{"compound": "α-LaC2", "method": "r2SCAN", "average volume per atom [Å³ per atom]": 17, "measured": "volume = 16.95 Å³/atom (diffraction)"}
{"compound": "VPS3", "space_group": "#12", "system": "double counting: following, kelvin: 600", "method": "r2SCAN+DMFT at 600 K", "magnetic-ion contribution to the states at the poorer edge of the DMFT gap (0 if there is no gap or a wide band sets it) [%]": 56}